Calculated properties

matlockite-type BaClF (P4/nmm) | r²SCAN | electron Frohlich coupling: 3.68 | electron polaron binding: 125 meV | electron polaron mass: 1.3 m_e | hole Frohlich coupling: 7.51 | mean longitudinal polar phonon: 32 meV
double perovskite Ba2CaTeO6, Eu substituting for Ca | r2SCAN with HSE06 band edges (remark: further charges may be stable) | emission width at 300 K (hole capture at charge 0): 0.60 eV
thenardite-type silver sulphate, p-type carriers | r2SCAN + spin-orbit coupling | Seebeck coefficient at 300 K (doping 1e+18 per cm³): 691 μV/K | Seebeck coefficient at 300 K (doping 1e+19 per cm³): 494 μV/K | Seebeck coefficient at 300 K (doping 1e+20 per cm³): 300 μV/K | Seebeck coefficient at 300 K (doping 1e+21 per cm³): 127 μV/K
hexagonal RuNi2Cu (P-6m2, no. 187), uniaxially strained by -1.5% along [1-100] | OFR2 | density of states within about 0.2 eV of the Fermi level: 1.075 states/eV per atom | mean Fermi velocity: 3.202 10⁵ m/s
cubic Ba2MnScO6 (Fm-3m, no. 225) | r²SCAN | mean spins with what they induce (Mn): 3.94 μB
monoclinic ZrTiCr2Fe2 (Cm, no. 8) | r²SCAN | net moment: 0.0 μB per atom
orthorhombic ScAuO3 (Cmmm, no. 65), neutral missing Sc atom, pure-element reservoirs, 30-atom supercell | GGA-PBEsol | defect formation energy: 12.2 eV
tetragonal Nd3Mg4Ge (I4/mcm, no. 140) | r²SCAN | volume: 28 Å³ per atom
monoclinic CuS2Cl (P2_1/c, no. 14) | r2SCAN+rVV10 | layer thickness between outermost nuclei: 2.85 Å | layer spacing in the crystal: 4.93 Å | shortest contact between layers: 3.48 Å
tetragonal Ga4Pb (I4/m, no. 87) | HSE (remark: doubtful) | density of states within about 0.2 eV of the Fermi level: 0.366 states/eV per atom
orthorhombic NbNiRu (Amm2, no. 38) | r²SCAN | resistivity times mean free path along worst axis: 21.5 ×10⁻¹⁶ Ω m²
chalcopyrite copper gallium sulfide | r2SCAN0 | isotropic shear modulus: 39.2 GPa | isotropic Young's modulus: 102 GPa | isotropic Poisson's ratio: 0.300 | elastic constant C11: 116 GPa | elastic constant C12: 66.6 GPa | elastic constant C13: 70.0 GPa
tetragonal Zr2Sn (I4/mmm, no. 139) | r²SCAN | energy of formation: -0.5 eV per atom
zinc-blende GaAs (F-43m), wavelength: 850, thickness: 600, diameter: 5, bias: 1.2, gap: G0W0, bands: hse06 | a photodiode's simulation (drift-diffusion, with G0W0's gap, HSE06's carriers and r2SCAN's spectrum) | photodiode bandwidth: 82.88 GHz | quantum efficiency at 850 nm: 56 % | bandwidth-efficiency product: 46.23 GHz | saturation current density: 32032.6 A/cm²
YPd3(110) (Pm-3m) grown on TiSe(10-10) (P6_3/mmc) | r2SCAN+rVV10 | work of separation: 1.97 J/m² | shortest distance across: 2.39 Å | contact potential: 0.56 eV
tetragonal Mn2FeOsSi8 (I4/mmm, no. 139) | TM | energy of formation: -0.4 eV per atom
scheelite-type potassium periodate, F substituting for O, chemical potentials set by the host's decomposition products | r2SCAN with HSE06 band edges | formation energy with Fermi level in mid gap: 0.69 eV
orthorhombic Ca2MnAs2 (Cmc2_1, no. 36) | r²SCAN | distance to the next valence band of its spin: 0.01 eV
rhombohedral NaRhBr6 (R-3, no. 148) | SevenNet-l3i5 (machine-learned potential) | elastic constant C44: 3.56 GPa | Poisson's ratio (Hill average): 0.378 | longitudinal speed of sound in a polycrystal: 2.005 km/s | transverse speed of sound in a polycrystal: 0.887 km/s | elastic Debye temperature: 95.25 K
Ca2La4CoNi3 (Cm), +1% biaxial strain in the (001) plane | HSE12s | theoretical band gap: 0.0 eV
CsAlSe3 (Cc) | BEEF-vdW | energy of formation: -1.0 eV per atom
epsilon-iron monosilicide (P2_13, no. 198) | r²SCAN | theoretical smallest direct gap: 0.333 eV [lab value: smallest direct gap 0.07 eV (cubic FeSi (B20), single crystal, 7 K, spectroscopic ellipsometry)]
orthorhombic SiSeS (Cmmm, no. 65), at 300 kelvin | r2SCAN+rVV10 | median free path (heat carriers): 26 nm | median speed (heat carriers): 3.1 km/s | median lifetime (heat carriers): 7.2 ps
trigonal ZrPtSSe3 (P3m1, no. 156), (0001) in-plane biaxial strain of +2.25% | SCAN+rVV10 | theoretical smallest direct gap: 0.750 eV
monoclinic Rb3CuNi2F9 (C2/m, no. 12) | r2SCAN+U | distance to the next valence band of its spin: 0.43 eV
TiFe2In (P4/mmm), (110) surface, 6.4 Å film | GGA-PBEsol (remark: doubtful) | surface energy: 1.8 J/m²
hexagonal CuAm3GeS7 (P6_3, no. 173) | r²SCAN | states at the Fermi level per eV per atom of its element (Cu 3d): 0.059 | states at the Fermi level per eV per atom of its element (Am 6d): 0.052 | states at the Fermi level per eV per atom of its element (Am 5f): 1.25 | states at the Fermi level per eV per atom of its element (Ge 4s): 0.002 | states at the Fermi level per eV per atom of its element (Ge 4p): 0.008 | states at the Fermi level per eV per atom of its element (S 3p): 0.14
rhombohedral Ag3NSeO3 (R3c, no. 161), Ni substituting for Ag | r2SCAN with HSE06 band edges | zero phonon line (hole capture at charge 0): 1.37 eV | relaxation energy (hole capture at charge 0): 0.55 eV | mean phonon energy (hole capture at charge 0): 26 meV | classical barrier to nonradiative capture (hole capture at charge 0): 0.31 eV | emission peak if radiative (hole capture at charge 0): 0.82 eV | emission width at 300 K (hole capture at charge 0): 0.41 eV
hexagonal ThRh2 (P6_3/mmc, no. 194) | r²SCAN | percent change of axes for 1 percent of volume (a): 0.29 | percent change of axes for 1 percent of volume (c): 0.42
Sc4Ti2N3S3 (C2/c) | r²SCAN | mean Bader basin volume (Sc): 9.4 Å³ | mean Bader basin volume (Ti): 9.5 Å³ | mean Bader basin volume (N): 14.0 Å³ | mean Bader basin volume (S): 21.2 Å³
monoclinic niobium diphosphide (C2/m, no. 12) | GGA-PBEsol | energy of formation: -0.8 eV per atom
triclinic Ca2CrNb2O8 (P-1, no. 2) | r2SCAN+U | volume: 13 Å³ per atom